Computed values

We ran r²SCAN with HSE06 band edges on V_O in orthorhombic BiTaO4 (site 8e at 0.14 0.7 0.01) (remark: further charges may be stable) and found that its zero phonon line (hole capture at charge -2) is 3.17 eV, its relaxation energy (hole capture at charge -2) is 0.97 eV, its mean phonon energy (hole capture at charge -2) is 40 meV, its lower bound on the Huang Rhys factor (hole capture at charge -2) is 23.9, its classical barrier to nonradiative capture (hole capture at charge -2) is 1.26 eV and its emission peak if radiative (hole capture at charge -2) is 2.21 eV.
When orthorhombic InOCl (space group Pmmn, no. 59) is calculated with G₀W₀@r²SCAN, the computed excess of the least direct gap over the band gap by G0W0, before the exciton is 0.27 eV.
When orthorhombic ScPtGe (space group Pnma, no. 62) is calculated with r²SCAN, the plasma energy (a) is 3.5 eV, the plasma energy (b) is 4.9 eV and the plasma energy (c) is 3.4 eV.
We ran GW (G₀W₀@r²SCAN) on triclinic HfZr5S2Se10 (space group P1, no. 1) and found that its computed band gap is 1.2 eV.
When triclinic K2BaBr6 (space group P-1, no. 2) is calculated with r²SCAN+rVV10, the energy above hull is 41 meV/atom, the cohesive energy is 3.15 eV/atom and the density is 3.80 g/cm³.
We ran r²SCAN+rVV10 on rhombohedral K3Cr3TaSe8 (space group R-3m, no. 166) and found that its energy of formation is -1.1 eV/atom.
We ran r²SCAN+rVV10 on hexagonal LaI (space group P6_3/mmc, no. 194) and found that its vibrational free energy (50 K) is 17 meV/atom, its vibrational free energy (100 K) is 10 meV/atom, its vibrational free energy (200 K) is -20 meV/atom, its vibrational free energy (298 K) is -61 meV/atom, its vibrational free energy (600 K) is -233 meV/atom and its vibrational free energy (1000 K) is -520 meV/atom.
When tetragonal MgCd4O5 (space group I4/m, no. 87) (-2% biaxial strain in the (100) plane) is calculated with r²SCAN, the mean in-plane stress, positive in tension is -4.906 GPa.
We ran r²SCAN on rhombohedral Ti5VFe4 (space group R-3m, no. 166) and found that its volume is 13 Å³/atom.
We ran r²SCAN on CsLiI2 (space group P4/nmm) and found that its lattice constant a is 5.622 Å, its lattice constant c is 10.65 Å, its density is 3.882 g/cm³, its mean distance to the nearest neighbour is 3.063 Å, its shortest distance from Li to its first shell of neighbours is 2.715 Å and its longest distance from Li to its first shell of neighbours is 2.960 Å.
When tetragonal Zr4MoIn3 (space group P4/mmm, no. 123) is calculated with r²SCAN, the field gradient Vzz (Mo) is 12.3 ×10²¹ V/m², the field gradient's asymmetry (Mo) is 0.00, the quadrupole coupling size (Mo) is 6.54 MHz and the highest NQR line (Mo) is 1.96 MHz.
When orthorhombic Hg2AsCl (space group Pmma, no. 51) is calculated with r²SCAN+rVV10, the computed band gap is 0.5 eV.
We ran GGA-PBEsol on orthorhombic GeSSe (space group I2_12_12_1, no. 24) and found that its mean electron mass is 0.50 m_e.
When orthorhombic Rb2CuCl4 (space group Cmce, no. 64) is calculated with GGA-PBEsol, the volume is 27 Å³/atom. In the lab, it shows a volume of 28.70 Å³/atom (diffraction).
We ran r²SCAN0 on hexagonal Co2Al5 (space group P6_3/mmc, no. 194) and found that its energy of formation is -0.2 eV/atom. Experimentally, it has a formation enthalpy of -70 kcal/mol, or -0.434 eV/atom (298 K).
When amorphous SiO2/largely crystalline HfO2 with an oxide layer whose cations are 50% Ga and 50% Sn is calculated with r²SCAN (remark: a learned potential made the glass), the threshold shift is 0.035 V, the added thickness is 2.432 Å and the energy per cation from its crystalline oxide is 0.567 eV.